Computed values

We ran r2SCAN+rVV10 on BiP2O6F (P42/mcm) and found that its density is 4.33 g/cm³, its energy above competing phases is 197 meV/atom and its cohesive energy is 4.83 eV/atom.
We ran DFT (r2SCAN) on NpCrOS2 (C2/m) and found that its field gradient Vzz (O) is 3.47 ×10²¹ V/m², its field gradient's asymmetry (O) is 0.41, its quadrupole coupling size (O) is 2.15 MHz and its highest NQR line (O) is 0.625 MHz.
We ran DFT (r2SCAN) on Ag2Cr3SbS8 (R-3m) (at 300 K) and found that its frequency below which heat is carried (50%) is 43 cm-1 and its frequency below which heat is carried (90%) is 151 cm-1.
We ran r2SCAN+rVV10 on FeY3Te (P21/m) and found that its largest spin moment within a sphere is 2.56 μB.
We ran rVV10 on TaZrTiSe6 (P3m1) and found that its lowest optical phonon at the zone centre (negative if imaginary) is 21.35 cm⁻¹.
We ran DFT (r2SCAN) on Cu3NiCa4 (Pmm2) and found that its theoretical band gap is 0.00 eV.
We ran r2SCAN+U on Sr6YFeB6O18 (R-3) and found that its effective density of valence states at 300 K is 7.1e+20 per cm³, its distance to the next valence band of its spin is 0.00 eV and its distance to the valence top of the other spin is 0.15 eV.
We ran hybrid DFT (HSE06) on TiZrSr2O6(001) surface (I4/m) (ZrTiO4 termination above Sr2O2, from the bulk band edges) and found that its surface electron affinity is 2.38 eV.
We ran r2SCAN+rVV10 on Pu2LiBr6 (P-31m) and found that its states at the Fermi level is 0.80 per eV per atom.
When Zn_Cu in tetragonal chalcocite (Cu2S) (optimal growth conditions for forming the defect) is calculated with r2SCAN with HSE06 band edges, the formation energy with Fermi level at valence band top (charge +1) is 0.33 eV, the formation energy with Fermi level at valence band top (charge 0) is 2.05 eV and the formation energy with Fermi level at valence band top (charge -1) is 3.81 eV.
When MgHf2Pd3 (P4/mmm) is calculated with DFT (r2SCAN), the colour CIELAB (L*) is 76, the colour CIELAB (a*) is 7, the colour CIELAB (b*) is 23 and the colour CIELAB (C*) is 24.
When Ca2Zn15Ga2 (R-3m) is calculated with DFT (r2SCAN), the permittivity at 633 nm (ε1) is -10 and the permittivity at 633 nm (ε2) is 39.
We ran DFT (r2SCAN) on hexagonal WC (P-6m2) and found that its formation energy is -0.18 eV per atom. In experiments on WC (P-6m2), the formation enthalpy is -40.1 kJ/mol, or -0.208 eV per atom (at 298 K, by combustion calorimetry).
When SnMgSb (Cm) is calculated with r2SCAN+rVV10, the band centre from the Fermi level (filled shells, Sb 5p) is -2.29 eV.
We ran r2SCAN and r2SCAN+rVV10 on AlPSe3S (P1) (remark: signs depend on the cell's orientation) and found that its Pockels coefficient (r42) is -1.37 pm/V, its Pockels coefficient (r13) is 1.30 pm/V, its Pockels coefficient (r31) is 1.20 pm/V, its Pockels coefficient (r23) is -1.04 pm/V, its Pockels coefficient (r53) is 0.96 pm/V and its Pockels coefficient (r12) is -0.81 pm/V.
We ran r2SCAN+rVV10 on ZrScY2Sb4 (P2/m) and found that its unscreened plasma energy of free electrons is 3.56 eV, its least unscreened plasma energy over polarisations is 3.46 eV, its lowest plasmon is 15.59 eV, its sunlight absorbed by an opaque piece is 57 %, its daylight through a 10 nm film is 30 % and its width of hyperbolic range is 0.00 eV.
When Mg14ZrAl (P-6m2) is calculated with DFT (r2SCAN), the site moments (Zr) is 0.20 μB.
We ran hybrid DFT (HSE06) on Hg3K5F12 (P-62m) and found that its theoretical gap of one spin is 4.70 eV.
When Mo6NiS8 (P-1) (double counting: fixed, bands: pbesol, kelvin: 600) is calculated with PBEsol+DMFT at 600 K with a fixed double counting, the magnetic ions' share of the states at the poorer edge of the gap by DMFT, taken as 0 if there is no gap or a wide band sets it is 0.00 %.
We ran r2SCAN+rVV10 on Ga3AsTe2Se (Cm) and found that its elastic constant (C11) is 99.1 GPa, its elastic constant (C12) is 12.6 GPa, its elastic constant (C13) is 22.8 GPa, its elastic constant (C22) is 95.5 GPa, its elastic constant (C23) is 23.7 GPa and its elastic constant (C33) is 74.3 GPa.
When Al3RhScY2Ge2 (Amm2) is calculated with DFT (r2SCAN), the interband ε2 (0.5 eV) is 18, the interband ε2 (0.75 eV) is 8.1, the interband ε2 (1 eV) is 12, the interband ε2 (1.25 eV) is 21, the interband ε2 (1.5 eV) is 20 and the interband ε2 (2 eV) is 19.
We ran DFT (r2SCAN) on CrNiRh2 (P4/mmm) (no spin) and found that its volume is 12.4 Å³ per atom.
We ran hybrid DFT (HSE06) on Sc4GaC2Bi (P-6m2) and found that its elastic constant C33 is 192.3 GPa, its elastic constant C44 is 53.35 GPa, its Poisson's ratio (Hill average) is 0.229, its longitudinal speed of sound in a polycrystal is 5.756 km/s, its transverse speed of sound in a polycrystal is 3.411 km/s and its elastic Debye temperature is 429.5 K.
We ran r2SCAN+U on PuNaK2F6 (P21/c) and found that its field gradient Vzz (K) is -1.34 ×10²¹ V/m², its field gradient's asymmetry (K) is 0.69, its quadrupole coupling size (K) is 1.96 MHz, its highest NQR line (K) is 1.05 MHz, its field gradient Vzz (Na) is -0.31 ×10²¹ V/m² and its field gradient's asymmetry (Na) is 0.28.